Calculated properties

Mg2V3O8 (No. 186), on the lattice of Mg2Mo3O8
functional: vdW-DF-cx
net magnetic moment: 0.23 μB/atom

Sc4AuGa3 (No. 25)
functional: DFT (r2SCAN)
net magnetic moment: 0.04 μB/atom

HgMn3Se3Te (No. 156), spins ferromagnetic
functional: r²SCAN+rVV10
net magnetic moment: 1.88 μB/atom

TaWCN (No. 25)
functional: DFT (r2SCAN)
net magnetic moment: 0.00 μB/atom

Cs2KV2F7 (No. 139)
functional: r²SCAN+U
net magnetic moment: 0.00 μB/atom

CoPt4Cu2 (Cmmm)
functional: DFT (r2SCAN)
net magnetic moment: 0.40 μB/atom

Mo4PdAu (No. 51)
functional: DFT (r2SCAN)
net magnetic moment: 0.00 μB/atom

NiZrGeAs (P4/nmm), at 2 GPa
functional: DFT (r2SCAN)
net magnetic moment: 0.09 μB/atom

YSb15O24 (Pm)
functional: DFT (r2SCAN)
net magnetic moment: 0.00 μB/atom

C6H8Cl6Cu2N4 (No. 2)
functional: optB88-vdW
remark: not the ground state
net magnetic moment: 0.08 μB/atom

InGe3N5 (No. 14)
functional: DFT (r2SCAN)
net magnetic moment: 0.00 μB/atom

VZn (No. 123)
functional: DFT (r2SCAN)
net magnetic moment: 0.00 μB/atom

silver pyrosilicate (Ag6Si2O7) (No. 13)
functional: DFT (r2SCAN)
net magnetic moment: 0.00 μB/atom

ordered NbMnRuAl0.75Ga0.25 (No. 215)
functional: revTPSS
net magnetic moment: 0.24 μB/atom

LiCo2Rh (Pm)
functional: DFT (r2SCAN)
remark: the magnetic order is undecided
net magnetic moment: 1.00 μB/atom

NbMnAs (P-62m)
functional: DFT (r2SCAN)
remark: not the ground state
net magnetic moment: 1.16 μB/atom

Tl5V2Cl12 (No. 2)
functional: r²SCAN+U+rVV10
net magnetic moment: 0.00 μB/atom

NiIrO4 (No. 109)
functional: DFT (r2SCAN)
net magnetic moment: 0.17 μB/atom

M'-ytterbium tantalate
functional: DFT (r2SCAN)
net magnetic moment: 0.17 μB/atom
experiment: saturation moment per atom 0.249 μB (M' monoclinic, powder, isothermal magnetization up to 14 T)

SrCeTcN4 (No. 11)
functional: DFT (r2SCAN)
net magnetic moment: 0.00 μB/atom

NiPd8Au2 (No. 2)
functional: DFT (r2SCAN)
net magnetic moment: 0.29 μB/atom

K3Zn2FeF9 (No. 12)
functional: r²SCAN+U
net magnetic moment: 0.00 μB/atom

PtGeTe (No. 29)
functional: r²SCAN+rVV10
net magnetic moment: 0.00 μB/atom

Sc2V4Al3C3 i-MAX phase
functional: DFT (r2SCAN)
net magnetic moment: 0.06 μB/atom